Simulation summary

cubic Co3Ge in Pm-3m by TPSS → N(E) within ~0.2 eV of E_F 1.428 states/eV per atom, mean magnitude of the group velocity on the Fermi surface 1.576 10⁵ m/s, spin polarization near E_F -76.25 %, highest spin moment of any atom 1.068 μB
Mn2AlB2 MAB phase in Cmmm, ε_[100] = +2%, uniaxial by r2SCAN → N(E) within ~0.2 eV of E_F 0.321 states/eV per atom, spin polarization near E_F 55.59 %, highest spin moment of any atom 0.529 μB, ΔE vs. the undeformed cell 3.864 meV/atom, uniaxial stress σ (positive in tension) 7.242 GPa [measured: unstrained Mn2AlB2 (Cmmm): ordered moment 0.71 μB (for Mn, 1.6 K, neutron powder diffraction)]
trigonal In2SnSTe2 in P3m1, same cell size and shape as In2GeSTe2 by r2SCAN → N(E) within ~0.2 eV of E_F 0.423 states/eV per atom
hexagonal InTi3Bi5 in P6/mmm by r2SCAN+rVV10 (remark: doubtful) → N(E) within ~0.2 eV of E_F 0.666 states/eV per atom
hexagonal MoO3 in P6/mmm by HSE06 → N(E) within ~0.2 eV of E_F 0.117 states/eV per atom
D03-ordered Fe3Al, (111)-plane biaxial strain: +1% by WC → N(E) within ~0.2 eV of E_F 0.869 states/eV per atom, mean magnitude of the group velocity on the Fermi surface 2.583 10⁵ m/s, spin polarization near E_F -50.45 %, highest spin moment of any atom 2.345 μB [measured: unstrained Fe3Al (D03, Fm-3m): ordered moment 2.14 μB (for Fe, the other Fe site, not Fe1)]
tetragonal PdCu2In in P4/mmm by LDA → N(E) within ~0.2 eV of E_F 0.381 states/eV per atom, mean magnitude of the group velocity on the Fermi surface 7.264 10⁵ m/s
orthorhombic GeSi6C in Amm2 by SCAN → N(E) within ~0.2 eV of E_F 0.064 states/eV per atom
cubic La6C2InSb in Fm-3m by HSE06 → N(E) within ~0.2 eV of E_F 0.377 states/eV per atom, G_H 46.28 GPa, E_Hill 112.4 GPa, C11 142.5 GPa, C12 27.22 GPa, C44 39.94 GPa
tetragonal Ta4NbC4 in I4/m by rMS-RPBEl → N(E) within ~0.2 eV of E_F 0.334 states/eV per atom
tetragonal HfZrGe2As2 in P4mm by HSE06 → N(E) within ~0.2 eV of E_F 0.267 states/eV per atom
orthorhombic Ti3W4 in Fmm2 by HISS → N(E) within ~0.2 eV of E_F 0.770 states/eV per atom
InGaBi2 in P-4m2 by PBEsol → N(E) within ~0.2 eV of E_F 0.119 states/eV per atom
cubic NbC by r2SCAN → N(E) within ~0.2 eV of E_F 0.351 states/eV per atom, mean magnitude of the group velocity on the Fermi surface 8.440 10⁵ m/s
triclinic Ti2Co3NiSiGe3 in P1, ε_[100] = -2%, uniaxial by LDA → N(E) within ~0.2 eV of E_F 0.765 states/eV per atom
tetragonal CaAuMgSi2 in I-4m2 by MS-PBEl → N(E) within ~0.2 eV of E_F 0.214 states/eV per atom
B35 FeGe, (10-10)-plane biaxial strain: +1.5% by LDA → N(E) within ~0.2 eV of E_F 0.913 states/eV per atom, spin polarization near E_F -12.71 %, highest spin moment of any atom 1.874 μB [measured: unstrained FeGe (B35-type hexagonal kagome (CoSn type), P6/mmm): ordered moment 1.5 μB (single crystal, for Fe, neutron scattering)]
rhombohedral TiMo6 in R-3m by r2SCAN → N(E) within ~0.2 eV of E_F 0.477 states/eV per atom
tetragonal CdLaZnIn2 in I-4m2 by HISS+SOC → N(E) within ~0.2 eV of E_F 0.210 states/eV per atom
trigonal Ni2In in P-3m1 by rSCAN → N(E) within ~0.2 eV of E_F 0.641 states/eV per atom
hexagonal VIrPd in P63/mmc, same cell size and shape as VIrCo by LDA → N(E) within ~0.2 eV of E_F 0.942 states/eV per atom
rutile-type IrO2(101) surface, d_slab = 10.3 Å by EV93 → N(E) within ~0.2 eV of E_F 0.538 states/eV per atom
tetragonal Ag7Cu3(110) surface in P4/mmm, d_slab = 8.1 Å by r2SCAN → N(E) within ~0.2 eV of E_F 0.250 states/eV per atom
TaW2MoAs4 in Pmm2 by HISS → N(E) within ~0.2 eV of E_F 0.401 states/eV per atom